Simulation summary

alpha-ZrNI / r2SCAN+rVV10 / bulk modulus B: 42 GPa
CuZnI₃ (#2) / r2SCAN+rVV10 / heat of formation: -0.42 eV atom⁻¹
YNiAl₄Si₂ (#166) / DFT-r2SCAN / density of states within about 0.2 eV of the Fermi energy: 0.205 states/eV per atom
CsLi2Cl3 (Pbcn) / r2SCAN+rVV10 / average Bader volume per Cs atom: 38.1 Å3 / average Bader volume per Li atom: 3.5 Å3 / average Bader volume per Cl atom: 35.4 Å3
C18H24I2 (P-1) / r2SCAN + SOC / spin splitting of the valence band: 0.00 meV / α (VB spin splitting): 0.00 eV Å / conduction-band spin splitting: 0.00 meV / coefficient α of the linear-in-k spin splitting in the conduction band: 0.00 eV Å
beta-SrGeP₂O₈ / WC (remark: doubtful: it includes the strain energy of another functional's geometry) / heat of formation: -2.36 eV atom⁻¹
Sr₂NbVO₆ (#12) / r2SCAN+U / magnetic moment per atom: 0.00 μ_B/atom
BSiPN₄ (#146), +4.5% equibiaxial strain in (101̄0), other strain components zero / HSE06+BSE / binding energy E_b of the lowest-energy direct exciton: 0.768 eV / lowest bright exciton energy: 4.879 eV / n_BSE(589 nm): 2.063
LuCu₆O₈ (#225) / DFT-r2SCAN / bulk modulus divided by modulus of rigidity: 3.29 / longitudinal elastic wave velocity (v_l): 5.94 km s⁻¹ / sound velocity v_T (shear mode): 2.76 km s⁻¹ / mean sound speed: 3.11 km s⁻¹ / T_D: 395 K / theoretical minimum κ_L: 1.2 W/(m K)
CaScS₂ (#194) / PET-OMAD-S (machine-learned potential) / lowest optical phonon frequency at Γ (imaginary shown as negative): 93.47 cm-1
SrZnBi₂ (#139), holes / HSE06 + SOC / maximum power factor per unit relaxation time (PF/τ) at 300 K: 18 ×10¹⁰ W/(m K² s) / maximum power factor per unit relaxation time (PF/τ) at 600 K: 29 ×10¹⁰ W/(m K² s) / maximum power factor per unit relaxation time (PF/τ) at 900 K: 20 ×10¹⁰ W/(m K² s)
Mo2Rh3Ir3 (Pm), 193Ir Mössbauer spectrum / DFT-r2SCAN / ⟨δ⟩ relative to Ir metal: 0.83 mm/s
YbCu₄Cd (#216) / DFT-r2SCAN (remark: metallic, and in good metals electrons carry most of the heat) / bulk modulus divided by modulus of rigidity: 2.60 / longitudinal elastic wave velocity (v_l): 4.02 km s⁻¹ / sound velocity v_T (shear mode): 2.03 km s⁻¹ / mean sound speed: 2.27 km s⁻¹ / T_D: 274 K / theoretical minimum κ_L: 0.73 W/(m K)
Mg₄P₆N₁₂S (#217), Hᵢ defect, in the growth environment that most promotes this defect / r2SCAN with HSE06 band edges / defect formation enthalpy with the Fermi energy at midgap: 2.02 eV
RbZnP (P63/mmc) / PBEsol+U (remark: doubtful) / average high-frequency dielectric constant: 8.046 / static refractive index n(0) averaged over directions: 2.837
Fe2P-type Pd₂Si / DFT-r2SCAN / average volume per atom: 14.1 Å³ per atom [measured: volume 13.94 Å³/atom (diffraction)]